First-principles data

As measured, GaFe3 (Fm-3m) has a = 5.812 Å.
Q: What does DFT (r2SCAN) give for D03 GaFe3?
A: The a-axis length is 5.789 Å.

Task: estimate the hybrid DFT (HSE06) result for Pb4MgSSe4 (space group I4/m, no. 87) (+0.5% equibiaxial strain in (001)).
Answer: a-axis length 9.500 Å, cell parameter along the c axis 6.084 Å, mass per unit volume 7.264 g/cm³, mean nearest-neighbor separation 2.831 Å, shortest S–neighbor distance in the first coordination shell 2.913 Å and longest S bond length in the first coordination shell 3.042 Å

Q: What does DFT (r2SCAN) give for distrontium germanide (space group Fm-3m, no. 225) (ε_[111] = -1.5%, uniaxial)?
A: The a-axis length is 7.633 Å, the mass per unit volume is 3.703 g/cm³, the mean nearest-neighbor separation is 3.271 Å, the shortest Ge–neighbor distance in the first coordination shell is 3.271 Å, the longest Ge bond length in the first coordination shell is 3.316 Å and the ⟨ε⊥⟩ is 0.435 %.

As measured, CdSe (P63mc) has a = 4.3, c = 7.01 Å (wurtzite, 300 K) and a density of 5.66 g/cm³ (cadmoselite, wurtzite type, X-ray density).
Q: What does DFT (r2SCAN) give for wurtzite cadmium selenide (space group P6_3mc, no. 186)?
A: The a-axis length is 4.343 Å, the cell parameter along the c axis is 7.084 Å, the mass per unit volume is 5.493 g/cm³, the mean nearest-neighbor separation is 2.657 Å, the shortest Cd–neighbor distance in the first coordination shell is 2.657 Å and the longest Cd bond length in the first coordination shell is 2.663 Å.

Task: estimate the DFT (r2SCAN) result for Be2SSe (space group I-42d, no. 122) (at p = 16 GPa).
Answer: a-axis length 4.787 Å, cell parameter along the c axis 9.570 Å, mass per unit volume 3.909 g/cm³, mean nearest-neighbor separation 2.048 Å, shortest Be–neighbor distance in the first coordination shell 2.022 Å and longest Be bond length in the first coordination shell 2.125 Å

Q: What does DFT (r2SCAN) give for TiW2ZrC4 (space group C2/m, no. 12) (+1.6% equibiaxial strain in (001))?
A: The a-axis length is 10.59 Å, the b is 3.161 Å, the cell parameter along the c axis is 5.408 Å, the mass per unit volume is 10.33 g/cm³, the mean nearest-neighbor separation is 2.169 Å and the shortest Ti–neighbor distance in the first coordination shell is 2.228 Å.

Task: estimate the DFT (r2SCAN) result for La2Y2PSbBi2 (space group P2/m).
Answer: a-axis length 7.763 Å, b 4.438 Å, cell parameter along the c axis 7.784 Å, mass per unit volume 6.753 g/cm³, mean nearest-neighbor separation 3.105 Å and angle between the a and c axes of the conventional cell 109.7 degrees

Experimentally, NdFeO3 (Pnma) has a = 5.589, b = 7.762, c = 5.449 Å (293 K, diffraction, on the paper's own axes).
Q: What does r2SCANh give for orthorhombic neodymium orthoferrite?
A: The a-axis length is 5.603 Å, the b is 7.752 Å and the cell parameter along the c axis is 5.440 Å.

Experiment gives ZnCs2Ge3Te8 (P212121) a = 8.134, b = 13.114, c = 18.826 Å (293 K, diffraction, on the paper's own axes).
Q: What does BLYP give for ZnCs2Ge3Te8 (space group P2_12_12_1, no. 19) (remark: it relaxed far from the starting structure)?
A: The a-axis length is 8.582 Å, the b is 16.681 Å and the cell parameter along the c axis is 19.321 Å.

Q: What does DFT (r2SCAN) give for a Ti-for-Nb substitution (Ti_Nb) in Al5Rh4Nb (space group P4/mmm, no. 123) (1-in-4 replacement)?
A: The a-axis length is 2.957 Å, the cell parameter along the c axis is 15.86 Å, the ⟨d⟩ from the doped site to its 12 NNs is 2.881 Å and the volumetric strain based on volume per atom is -0.191 %.

Task: estimate the DFT (r2SCAN) result for a Mn-for-Pd substitution (Mn_Pd) in L12 SnPd3 (1-in-24 replacement).
Answer: a-axis length 4.004 Å, ⟨d⟩ from the doped site to its 12 NNs 2.823 Å and volumetric strain based on volume per atom 0.093 %

Experiment gives SeO2 (P42/mbc) a = 8.36, c = 5.07 Å (downeyite).
Q: What does optB86b-vdW give for α-selenium dioxide?
A: The a-axis length is 8.306 Å and the cell parameter along the c axis is 5.122 Å.

When ZnGeN2 (Pna21) is measured, a = 5.454, b = 6.441, c = 5.194 Å (diffraction, on the paper's own axes).
Q: What does DFT (r2SCAN) give for orthorhombic zinc germanium nitride?
A: The a-axis length is 5.458 Å, the b is 6.437 Å and the cell parameter along the c axis is 5.197 Å.

Task: estimate the DFT (r2SCAN) result for an Y-for-La substitution (Y_La) in FeRuLaSi2 (space group I-4m2, no. 119) (1-in-5 replacement).
Answer: a-axis length 4.127 Å, cell parameter along the c axis 9.860 Å, ⟨d⟩ from the doped site to its 18 NNs 3.241 Å and volumetric strain based on volume per atom -1.743 %

When C2H6N10O2 (P-1) is measured, a = 4.751, b = 5.91, c = 6.702 Å (single crystal, 298 K, single-crystal X-ray diffraction, on the paper's own axes).
Task: estimate the r2SCAN+D3(BJ) result for C2H6N10O2 (space group P-1) (at 4 GPa).
Answer: a-axis length 4.676 Å, b 5.581 Å, cell parameter along the c axis 6.408 Å, mass per unit volume 2.182 g/cm³, mean nearest-neighbor separation 1.205 Å and shortest H–neighbor distance in the first coordination shell 1.040 Å

Task: estimate the DFT (r2SCAN) result for Ba3BiO (space group Pm-3m) (+2% biaxial strain in the (111) plane).
Answer: a-axis length 5.491 Å, mass per unit volume 6.395 g/cm³, mean nearest-neighbor separation 2.964 Å, shortest O–neighbor distance in the first coordination shell 2.745 Å, longest O bond length in the first coordination shell 2.745 Å and relative change in the (111) interplanar spacing -1.451 %